DFT results

B4AlP3As2 (space group No. 160); PBEsol; cell volume per atom: 13.9 Å³/atom
K2CdGeSe4, (100)-oriented slab, about 8 Å thick (on the ordered crystal's own axes), with Te for the outermost Se; HSE06; calculated band gap Eg: 2.29 eV
MgGa2TeO6 (space group C2/c), holes; HSE06 + spin-orbit coupling; S (900 K, doping 1e+18 cm⁻³): 829 uV/K; S (900 K, doping 1e+19 cm⁻³): 631 uV/K; S (900 K, doping 1e+20 cm⁻³): 432 uV/K; S (900 K, doping 1e+21 cm⁻³): 231 uV/K
TlAg2ICl2 (space group No. 11); r2SCAN+rVV10 shifted to the HSE06 gap; static index of refraction (electronic only): 2.16; electronic contribution to the dielectric constant: 4.66; refractive index at 589 nm: 2.25; long-wavelength birefringence: 0.071; birefringence at a wavelength of 589 nm: 0.094; Abbe number Vd: 16
AlSbO4 (space group Pnc2); r2SCAN; energy above the ground-state hull: 34 meV/atom; cohesive energy (E_coh): 5.20 eV per atom; volumetric mass density: 5.84 g/cc; ΔHf (incl. SOC): -2.273 eV per atom
KCrF6 (space group R-3); r2SCAN+U shifted to the HSE06 gap; refractive index for 589 nm light polarised normal to the c axis: 1.74; real part of the refractive index for E ∥ c at 589 nm: 1.75
MgZr3Co2 (space group No. 123); PBEsol (remark: without LO-TO splitting); highest-frequency Γ mode without LO–TO splitting: 225 cm^-1
MgZn2WN4 (space group No. 121), at 600 K; r2SCAN; grain-interior phonon thermal conductivity parallel to a at 100 nm grain size: 8.4 W/(m·K); phonon thermal conductivity in the b direction inside one 100 nm grain: 8.4 W/(m·K); c-axis κph within one 100 nm crystallite: 8.8 W/(m·K)
Ag14InSb (space group No. 38); r2SCAN; shortest Ag–Ag bond length: 2.86 Å; NN Ag–Sb separation: 2.93 Å; NN Ag–In separation: 2.94 Å
Na3OsN3 (space group No. 63); r2SCAN; electron band mass: 3.40 m0
MgAgAs-type ErPdSb; rev-vdW-DF2; second-order elastic constant C33: 152 GPa; second-order elastic constant C44: 50.0 GPa; second-order elastic constant C66: 50.0 GPa
LaCo2SbAs (space group No. 42); SevenNet-0 (machine-learned potential); maximum phonon frequency at Γ (simulation cell): 290.6 cm^-1; ΔE_mix vs. I4/mmm LaCo2As2 and I4/mmm LaCo2Sb2: -17.11 meV/atom
I-42d MgSiAs2(101) on P21/c As2S3(010); r2SCAN+rVV10; work of separation: 0.61 J m-2; shortest distance across the interface: 2.46 Å; interface dipole potential: -0.55 eV
HgAl2Po4 (space group I-4); r2SCAN+rVV10 shifted to the HSE06 gap; refractive index for 589 nm light polarised normal to the c axis: 4.28; real part of the refractive index for E ∥ c at 589 nm: 4.29
M'-LuTaO4 (space group No. 13); r2SCAN; electronic contribution to the dielectric constant: 4.40; ε_ionic: 13.7; real part of the refractive index: 2.10; birefringence: 0.082; below-bandgap Fresnel reflectance: 0.126; electronic polarizability: 9.06 Å³ per formula unit; vs lab value: electronic permittivity 4.18 (M'-type fergusonite, P2/a, ceramic, 300 K, infrared reflectivity fit)
Zr2ZnGe (space group No. 11); r2SCAN; NN Zn–Ge separation: 2.51 Å; NN Zr–Ge separation: 2.79 Å; NN Zr–Zn separation: 2.79 Å